## Ce2RuZn4 (tetragonal Ce2RuZn4 type, P4/nmm, Z = 2, Guinier powder X-ray diffraction)
Experimental results
unit cell volume: 269.3 Å³, or 19.23 Å³ per atom

## SrGa2Te4 (Cccm, Z = 4, diffraction)
Experimental results
unit cell volume: 911.2 Å³, or 32.54 Å³ per atom

## GdPt (Pnma, Z = 4, diffraction)
Experimental results
unit cell volume: 178 Å³, or 22.25 Å³ per atom

## Rb2CsSiF7 (K3SiF7 type, P4/mbm, Z = 2)
Experimental results
unit cell volume: 386.9 Å³, or 17.59 Å³ per atom

## CrPb2O5 (C2/m, 32 atoms per cell, diffraction)
Experimental results
unit cell volume: 513 Å³, or 16.03 Å³ per atom

## LiBH4 (P63mc, 12 atoms per cell, single crystal, 535 K, single-crystal X-ray diffraction)
Experimental results
unit cell volume: 113.9 Å³, or 9.49 Å³ per atom

## Nb2N3 (Pnma, Z = 4, powder X-ray diffraction)
Experimental results
unit cell volume: 199.1 Å³, or 9.96 Å³ per atom

## CsAlSiO4 (Pna21, 28 atoms per cell, diffraction)
Experimental results
unit cell volume: 454.1 Å³, or 16.22 Å³ per atom